With r2SCAN, we obtain for MgB (No. 194) a mean atomic volume of 13 Å³ per atom.
With PET-OMAD-S (machine-learned potential), we obtain for cadmium germanium nitride (No. 160) a Hill-averaged shear modulus G<sub>H</sub> of 49.69 GPa, an E<sub>VRH</sub> of 131.9 GPa, an elastic stiffness coefficient c<sub>11</sub> of 177.2 GPa, an elastic stiffness coefficient c<sub>12</sub> of 80.48 GPa, an elastic stiffness coefficient c<sub>13</sub> of 89.51 GPa and an elastic stiffness coefficient c<sub>33</sub> of 310.6 GPa.
Calculations on Ca<sub>3</sub>HgTl (No. 107) with r2SCAN yield a calculated density of 5.71 g/cm3, an energy above the lowest-energy combination of other phases of 30 meV per atom, a cohesive energy E<sub>c</sub> of 2.24 eV atom⁻¹ and a total density of states (TDOS) at E<sub>F</sub> of 0.55 per eV per atom.
Calculations on Ho<sub>2</sub>Ag<sub>3</sub>Cd<sub>2</sub>Al (No. 166) with r2SCAN yield a calculated density of 9.24 g/cm3 and a total density of states (TDOS) at E<sub>F</sub> of 0.396 per eV per atom.
Calculations on rock-salt calcium selenide (No. 225) (+2.25% uniaxial strain along [001]) with GLLB-SC (remark: doubtful) yield an electron effective mass of 0.40 m_0.
Calculations on ScAlN<sub>2</sub> (No. 166) with PBEsol yield a length of lattice vector a of 3.032 Å, a lattice constant c of 14.68 Å, a calculated density of 4.261 g/cm3 and an average nearest-neighbor distance of 2.111 Å.
With PET-OMAD-S (machine-learned potential), we obtain for Cs<sub>3</sub>KH<sub>4</sub> (No. 221) a mean atomic volume of 29 Å³ per atom.
With r2SCAN+rVV10, we obtain for KLuAgTe<sub>4</sub> (No. 129) a calculated density of 6.76 g/cm3, a cohesive energy E<sub>c</sub> of 3.53 eV atom⁻¹ and a total density of states (TDOS) at E<sub>F</sub> of 0.251 per eV per atom.
Calculations on HfCSe<sub>4</sub> (No. 12) with PBEsol yield a mean atomic volume of 24 Å³ per atom.
Calculations on RhSn<sub>4</sub> (No. 152) with r2SCAN yield a signed spin polarisation of the current (majority +, minority −) of 0.0 %, a smallest unscreened plasma frequency for any polarisation direction of 1.93 eV, a largest plasma energy ħω_p along any direction of 2.82 eV, a resistivity–mean free path product of 37.4 10⁻¹⁶ Ω m², a ρλ along the best axis of 25.5 10⁻¹⁶ Ω m² and a ρ × λ (worst-case axis) of 48.8 10⁻¹⁶ Ω m².
With r2SCAN+rVV10, we obtain for KAs<sub>2</sub>O<sub>3</sub>I (No. 160) a calculated density of 4.00 g/cm3, an energy above the lowest-energy combination of other phases of 2 meV per atom and a cohesive energy E<sub>c</sub> of 3.88 eV atom⁻¹.
Calculations on FeSeCl8 (Cm) with r2SCAN+rVV10 yield a mean atomic volume of 26 Å³ per atom.
With r2SCAN, we obtain for Zr<sub>2</sub>Ag (No. 139) a mean atomic volume of 21 Å³ per atom. In experiments on it, the volume is 21.08 Å³/atom (diffraction).
Calculations on InTiTaO<sub>6</sub> (No. 7) with AMSET (r2SCAN's bands fitted to HSE06's, with spin-orbit coupling) yield a Fröhlich scattering fraction for holes in the impurity-free crystal at 300 K of 86 %.
With r2SCAN, we obtain for LiGe2N3 (Cc) a high-frequency dielectric constant ε<sub>∞</sub> (r2SCAN) of 4.92.
Calculations on Ga2SbAs (Pmc21) with r2SCAN+rVV10 yield a calculated density of 5.50 g/cm3, an energy above the lowest-energy combination of other phases of 36 meV per atom and a cohesive energy E<sub>c</sub> of 3.27 eV atom⁻¹.
With r2SCAN, averaged at 300 K, we obtain for HgMnS<sub>2</sub> (No. 115) an avg. m<sub>h</sub>* of 2.74 m_0.
Calculations on Mg<sub>2</sub>Pt<sub>2</sub>Al (No. 139) (wavelength: 633, thickness: 10) with r2SCAN yield an average C<sub>abs</sub>/V of a small sphere in water (λ = 400–700 nm) of 23.0 μm² per μm³, an average C<sub>abs</sub>/V of a small sphere in water (λ = 700–1350 nm) of 4.0 μm² per μm³ and an imaginary part of the interband dielectric function averaged over 800–2500 nm of 24.9.
With r2SCAN, we obtain for PZT 50/50 (No. 38) a m<sub>h</sub>* (harmonic average over directions) of 0.576 m_0.
With r2SCAN, we obtain for Ba3Dy4O9 (R3) (remark: 4f moments left out) a magnetic moment per atom of 0.0 Bohr magnetons per atom.
Calculations on Hg<sub>3</sub>HfCl<sub>6</sub> (No. 12) with HSE06+D3 yield a mean atomic volume of 26 Å³ per atom.
Calculations on 3C-silicon carbide (-2.4% uniaxial strain along [110]) with PBEsol yield a lowest zone-center optical phonon frequency (negative if imaginary) of 789.3 cm-1.
With HSEsol, we obtain for LiCuSnBr6 (R3) a theoretical band gap of 1.8 eV.
Calculations on RhSbAs (No. 14) with HSE06 yield a theoretical minimum vertical gap between the valence and conduction bands of 0.75 eV. In experiments on it, the band gap is 0.4 eV (ceramic, 300 to 500 K, thermal gap, approximate, resistivity vs temperature).
With LDA, we obtain for Mo3Ti (Pm-3n) a mean density of states in a window of roughly ±0.2 eV centred on E<sub>F</sub> of 0.923 states/eV per atom.
With r2SCAN+U, we obtain for KNaCoO<sub>3</sub> (No. 4) a calculated density of 2.92 g/cm3 and an energy above the lowest-energy combination of other phases of 62 meV per atom.
With HSE06, we obtain for indium(I) bromide (No. 63) a theoretical band gap of 1.2 eV. Experimentally, it has a band gap of 2.13 eV (single crystal, 2 K, wavelength-modulated absorption).
Calculations on chromium(II) chloride (No. 12) with r2SCAN+rVV10 yield an exfoliation energy normalised by in-plane area of 12.5 meV Å⁻².
With r2SCAN, we obtain for LiZr<sub>2</sub>RhIn<sub>2</sub> (No. 123) a maximum magnetic moment on an individual atom of 0.16 μB, a μ_0M_s of 0.06 T, a magnitude of the spin polarization at the Fermi level of 21 % and a ferromagnetic stabilization energy relative to the lowest competing magnetic order of 5 meV per magnetic atom.
Calculations on ZrHf<sub>3</sub>N<sub>4</sub> (No. 221) with PBEsol yield a Poisson's ratio ν<sub>H</sub> in the Hill approximation of 0.255, a v<sub>L</sub> (polycrystal) of 6.381 km s⁻¹, a shear sound speed (polycrystalline) of 3.659 km s⁻¹ and an elastic Debye temperature θ<sub>D</sub> of 536.0 K.
With r2SCAN+rVV10, we obtain for mercury(I) oxide (No. 20) a formation energy from the elements of -0.3 eV atom⁻¹.
With r2SCAN+U, we obtain for Sc<sub>2</sub>AlCrO<sub>6</sub> (No. 146) a maximum magnetic moment on an individual atom of 2.38 μB, a μ_0M_s of 0.00 T and a ferromagnetic stabilization energy relative to the lowest competing magnetic order of -4 meV per magnetic atom.